Calculated properties

formula	space group	system	experiment	method	remark	result
Ga<sub>4</sub>Sr<sub>3</sub>	Immm, orthorhombic	-	-	r²SCAN	-	real permittivity ε′ at 633 nm -1.3; imaginary dielectric function ε<sub>2</sub>(633 nm) 15
Ta<sub>2</sub>Ag<sub>3</sub>Cs<sub>3</sub>S<sub>8</sub>	C2, monoclinic	-	-	r2SCAN+rVV10	-	tantalum electric field gradient (V<sub>zz</sub>) 3.12 ×10²¹ V/m²; asymmetry parameter of the electric field gradient at Ta 0.24; magnitude of C<sub>Q</sub>(Ta) 239 MHz; highest nuclear quadrupole resonance frequency of tantalum 50.9 MHz
PbCl2-type barium bromochloride	-	-	BaBrCl (Pnma): density 4.5 g/cm³ (Eu-doped)	r2SCAN+rVV10	-	energy above the convex hull 0.0 meV per atom; cohesive energy 4.50 eV per atom; mass density 4.54 g cm⁻³
ErTmH2I4	P-6m2	-	-	r2SCAN+rVV10	4f levels left out	calculated E<sub>g</sub> (direct) 3.53 eV; calculated band gap with SOC 3.05 eV; calculated min. direct gap (incl. SOC) 3.39 eV
BaSnSi3O9	P-6c2	interstitial H	-	r2SCAN with HSE06 band edges	further charges may be stable	(1−/1+) level relative to the valence band maximum 4.24 eV; (1−/1+) level's depth below the conduction band minimum 1.56 eV
MnMg<sub>3</sub>K<sub>4</sub>F<sub>12</sub>	Im-3m, cubic	-	-	r2SCAN+U	-	bulk elastic modulus 76 GPa
Ag2SnTeS2	Cmc21	-	-	r2SCAN+rVV10 and r2SCAN	-	centre of the most intense infrared absorption band 355 cm⁻¹; intensity of the strongest IR band 311 km/mol; sum of infrared (IR) band intensities 1151 km/mol; ω<sub>LO</sub>,max 372 cm⁻¹
C<sub>15</sub>H<sub>16</sub>AlN<sub>3</sub>O	P-1, triclinic	-	-	r2SCAN+rVV10 shifted to the HSE06 gap	-	direct absorption onset at α = 1 μm⁻¹ 3.09 eV; calculated absorption edge offset above E<sub>g</sub> 0.07 eV; direct absorption onset at α = 10 μm⁻¹ 3.21 eV; α at 589 nm (direct transitions only) 0.00 per μm; theoretical maximum power conversion efficiency of a 0.5 μm thick solar cell from direct absorption 3.5 %
IrRh<sub>3</sub>K<sub>4</sub>O<sub>8</sub>	R-3m, rhombohedral	-	-	r²SCAN	-	average Bader charge of K 0.82 e; average Bader charge of Rh 1.26 e; average Bader charge of Ir 1.34 e; average Bader charge of O -1.05 e
SrMgZnF6	P-31c	-	-	r²SCAN	-	d<sub>NN</sub>(Mg–F) 1.98 Å; d<sub>NN</sub>(Zn–F) 2.03 Å; d<sub>NN</sub>(Sr–F) 2.44 Å
GaNdBaO<sub>4</sub>	P2<sub>1</sub>2<sub>1</sub>2<sub>1</sub>, orthorhombic	Nd vacancy defect	-	r2SCAN with HSE06 band edges	-	zero-phonon line energy E<sub>ZPL</sub> for capture of an electron by the defect with charge -2 3.68 eV; lattice relaxation energy for electron capture by the -2 charge state 1.41 eV; mean phonon energy ħω for electron capture at q = -2 50 meV; lower limit on the Huang–Rhys factor for electron capture by a center of charge -2 28.4; classical electron capture barrier ΔE<sub>b</sub> (initial charge -2) 0.91 eV; free-to-bound emission peak (radiative electron capture, initial q = -2) 2.27 eV
boron phosphide (001) contacted by palladium	-	-	-	r2SCAN with HSE06 band edges	this method failed a lab check: a barrier's change between two contacts on one III–V crystal; this method failed a lab check: a barrier's change between two nitrides or other such compounds on Si or Ge	n-type SBH 1.50 eV; p-type SBH 0.44 eV
I-42d MgSiAs2(110) on P-3m1 Ho2O2Se(0001)	-	-	-	r2SCAN+rVV10 with HSE06 band edges	4f levels left out	valence-band offset (MgSiAs<sub>2</sub> minus Ho<sub>2</sub>O<sub>2</sub>Se) 0.579 eV; conduction-band offset (MgSiAs<sub>2</sub> minus Ho<sub>2</sub>O<sub>2</sub>Se) -0.627 eV
Ca<sub>2</sub>BN<sub>2</sub>	I4/mmm, tetragonal	-	-	r²SCAN	-	abs. cross section per particle volume (small sphere in water, 400–700 nm) 23 μm²/μm³; abs. cross section per particle volume (small sphere in water, 700–1350 nm) 8.7 μm²/μm³
SnCaSr	Pnma, orthorhombic	-	-	r²SCAN	-	energy above the convex hull 0.0 meV per atom; cohesive energy 3.19 eV per atom; mass density 3.90 g cm⁻³; formation energy with SOC -0.809 eV per atom
ordered zinc-blende SiGe	-	H hopping between interstitial positions, +1 charge state	-	r²SCAN	-	migration energy E<sub>m</sub> for 3D transport 0.63 eV
CeLuO3	Pnma	-	-	r2SCAN+U	-	calculated E<sub>g</sub> (direct) 1.79 eV
Au<sub>2</sub>Cu<sub>3</sub>Pt	Cmmm, orthorhombic	-	-	r²SCAN	-	stiffness matrix element C<sub>44</sub> 78.5 GPa; stiffness matrix element C<sub>55</sub> 78.2 GPa; stiffness matrix element C<sub>66</sub> 61.3 GPa
1L arsenene in contact with chromium(100)	-	-	-	r2SCAN+rVV10 with HSE06 band edges	the sheet didn't stay whole; this method failed a lab check: a barrier's change between two contacts, against spectra	n-type SBH 1.262 eV; p-type SBH 0.843 eV
GaIn3As4	P2/m	at 6 GPa	GaIn3As4 (alloy, F-43m) at ambient pressure: band gap 0.57 eV (13 K, photoluminescence)	HSEsol	-	calculated band-gap energy 0.0 eV
Ag<sub>2</sub>Pd<sub>7</sub>La<sub>3</sub>	R-3m, rhombohedral	-	-	r²SCAN	-	bulk elastic modulus 115 GPa
Sc<sub>3</sub>InN(100) on CaAgAs(10-10)	-	-	-	r2SCAN+rVV10	this method failed a lab check: work of separation	separation work 2.38 J/m^2
InNi<sub>3</sub>	I4/mmm, tetragonal	-	-	r²SCAN	-	net spin moment 0.0 Bohr magnetons per atom
InS	R3m	-	-	rVV10	-	lowest zone-centre optic mode frequency (negative when imaginary) 45.11 cm⁻¹; directionally averaged lattice thermal conductivity κ<sub>L</sub> at 300 K 9.349 W/(m K); lattice contribution to the thermal conductivity normal to the c axis at 300 K 12.95 W/(m K); κ<sub>L</sub> along the c axis at 300 K 2.152 W/(m K); average lattice thermal conductivity of the isotopically pure crystal at 300 K 9.417 W/(m K)
Ga<sub>2</sub>Rh<sub>5</sub>Fe	I4/mmm, tetragonal	-	-	r2SCAN + SOC	-	magnetic anisotropy energy (MAE) 0.54 meV per magnetic atom; hardness parameter κ 2.00; theoretical (BH)_max 49 kJ/m³; μ₀M_spin 0.50 T
InRuCsH<sub>6</sub>	P312, trigonal	-	-	r²SCAN	-	E<sub>f</sub> -0.2 eV per atom
RhTbO<sub>3</sub>	Pnma, orthorhombic	-	-	r²SCAN	-	Fröhlich electron-phonon coupling parameter for holes 1.54; hole-polaron binding energy E<sub>b</sub> 70 meV; polaron-renormalised hole mass 2.6 mₑ; average energy of the polar longitudinal-optic modes 44 meV
V<sub>2</sub>In<sub>3</sub>F<sub>9</sub>	R-3c, rhombohedral	-	-	r2SCAN+U	-	mass density 4.37 g cm⁻³
C<sub>2</sub>H<sub>8</sub>NNaO<sub>6</sub>P<sub>2</sub>	P-1, triclinic	-	-	r2SCAN+rVV10	-	E<sub>f</sub> -1.2 eV per atom
NiU<sub>2</sub>Sb<sub>4</sub>	P-4m2, tetragonal	-	-	r2SCAN+rVV10	-	volume 25 Å3/atom
In<sub>4</sub>WMoNa<sub>2</sub>F<sub>12</sub>	I4/mmm, tetragonal	-	-	r²SCAN	doubtful: a missing or small moment may come from starting with too little spin, or none	E<sub>f</sub> -2.2 eV per atom
film of lithium iodide (100) on sodium arsenide (0001)	-	-	-	r2SCAN+rVV10 with HSE06 band edges	-	valence-band offset (LiI minus Na<sub>3</sub>As) -2.33 eV; conduction-band offset (LiI minus Na<sub>3</sub>As) 1.92 eV